Calculated properties

formula  symmetry  case  lab value  functional  remark  result
glassy Si0.6B0.32Al0.08O0.72N0.72  -  -  -  r2SCAN+rVV10  a learned potential made the glass  ρ 2.504 g/cm^3; elastic modulus 133.891 GPa; mean number of nearest neighbours around a cation 3.642; mean bond length 1.632 Å; energy of formation from the elements -1.844 eV/atom
RhCu3Ag2  Amm2  -  -  HSE06  -  calculated bandgap 0.00 eV
Mg2AlNbO6  Fm-3m  -  -  HSE06  -  formation energy -2.47 eV/atom
α-tungsten monoboride  -  isolated Ir impurity  -  r2SCAN  it replaces W  enthalpy of solution at saturation 1.59 eV; solute relaxation volume 0.3 Å³ per solute atom
La2ZnIn  P4/mmm, tetragonal  -  -  HSE12  -  calculated bandgap 0.00 eV
Tl2PdHgBr6  C2/m, monoclinic  -  -  SevenNet-l3i5 (machine-learned potential)  -  lowest optical-branch frequency at the BZ center (negative for an imaginary mode) 10.25 1/cm
Y2PdPt  Pmc21, orthorhombic  -  -  r2SCAN  -  bare intraband plasma frequency ħω_p 3.68 eV; minimum Drude plasma frequency over polarization directions 3.01 eV; lowest plasmon excitation energy 11.39 eV; plasmonic quality factor −ε1/ε2 at 633 nm 0.07; solar absorptance αs (opaque) 44 %; daylight transmittance of a 10 nm film 34 %
Bi2FeSnO6  P21/c, monoclinic  -  -  r2SCAN+U  -  specific heat at constant volume at 298 K 0.303 J/(g K)
Pt2ZrO6  P-31m, trigonal  -  -  r2SCAN  -  Froehlich coupling parameter of the electron polaron 1.29; electron polaron stabilization energy 84 meV; electron-polaron mass m_pol 1.4 mₑ; hole–LO-phonon Fröhlich coupling αh 2.34; binding energy E_pol of a hole polaron 155 meV; effective longitudinal optical phonon frequency 64 meV
hexagonal barium dibromide  -  -  -  r2SCAN and r2SCAN+rVV10  signs depend on the cell's orientation  electro-optical coefficient r11 0.41 pm/V
barium beryllium fluoride  Pnma, orthorhombic  -  -  r2SCAN  -  bulk modulus divided by modulus of rigidity 3.22; speed of longitudinal sound waves 4.38 km s⁻¹; vt 2.05 km s⁻¹; average sound speed v_avg 2.31 km s⁻¹; θD 288 K; minimum phonon thermal conductivity 0.83 W/m-K
cupromolybdite (Cu3Mo2O9)  -  -  volume = 13.74 Å³/atom (diffraction)  r2SCAN  -  volume per atom 13.8 Å^3/atom